First-principles data

B2 ScRh (Pm-3m); r2SCAN; net spin moment 0.00 μB/atom
Cr₂Pt₃ (I4/mmm); r2SCAN (remark: doubtful: it relaxed to a cell whose proportions differ from the given one's by over 8%); net spin moment 1.37 μB/atom
V₃Mo₂Pd (P4/mmm); r2SCAN; net spin moment 0.00 μB/atom
Cs₂Cd₂O₃ (P2₁/c); r²SCANh; net spin moment 0.00 μB/atom
LaAl₄Si₃ (P-6m2); r2SCAN; net spin moment 0.00 μB/atom
BaTiN2 (P21/c); r2SCAN; net spin moment 0.00 μB/atom
Sr6CoRu2O12 (C2/m); r²SCAN+U; net spin moment 0.00 μB/atom
Sr₂PdBON (P4/nmm); r²SCAN+rVV10; net spin moment 0.00 μB/atom
EuF₂ (Fm-3m); r2SCAN; net spin moment 2.33 μB/atom
VNiSb2 (Pnma); r2SCAN; net spin moment 0.00 μB/atom
Na₂TiNbSi₂O₈(PO₄) (Cc); PBE0; net spin moment 0.00 μB/atom
Ag3Cd4F12 (Im-3); r2SCAN; net spin moment 0.05 μB/atom
KBa₃La₄V₈O₂₄ (P4/mmm); r2SCAN; net spin moment 0.00 μB/atom
Heusler Co₂MnGa (Fm-3m), +1.5% axial strain in the [111] direction; MS-PBEl; net spin moment 1.03 μB/atom; vs observed: unstrained Co2MnGa (cubic Heusler, Fm-3m): saturation moment per atom 1 μB
CoMn(PO₄)₂ (P1); r²SCAN+U; net spin moment 0.17 μB/atom
ZnPuO₄ (Pnc2); r²SCAN+U; net spin moment 0.33 μB/atom
BaCo₂F₆ (P-31m); r²SCAN0; net spin moment 0.67 μB/atom
VTi₂NbO₈ (Cmm2); SCAN; net spin moment 0.17 μB/atom
MnTiO₄ (I-4m2); r²SCAN+U; net spin moment 0.50 μB/atom
UTeCl₉ (P-1); r²SCAN+rVV10; net spin moment 0.00 μB/atom
NaPu(PO₄)₂ (C2/m); r2SCAN; net spin moment 0.25 μB/atom
GeNb₂O₇ (Pnna); r²SCAN+rVV10; net spin moment 0.00 μB/atom
Mn₂Ir (P4/mmm); r2SCAN (remark: the magnetic order is undecided); net spin moment 0.07 μB/atom
LiBC₇ (Pnma); BEEF-vdW; net spin moment 0.00 μB/atom
Ti5Os2O2 (I4/mmm); r2SCAN; net spin moment 0.00 μB/atom
Mn4FePtPd4 (P4mm); HSE06 (remark: not the ground state); net spin moment 2.23 μB/atom
Y2GeO2 (I4/mmm); r2SCAN; net spin moment 0.00 μB/atom
Fe5Ir (P4/mmm); r2SCAN; net spin moment 2.46 μB/atom
AgNiS₂ (R-3m); r2SCAN; net spin moment 0.00 μB/atom
Rb₃CrTe₄ (I-43m), biaxially strained by -1% in the (001) plane; PBEsol; net spin moment 0.12 μB/atom
VFeCoSi (P4₂22); PBEsol; net spin moment 0.42 μB/atom; vs observed: VFeCoSi (alloy, Fm-3m): saturation moment per atom 0.525 μB (film, 10 K, saturation magnetisation)
RbMnNpBr6 (P-31c); r²SCAN+U+rVV10; net spin moment 0.00 μB/atom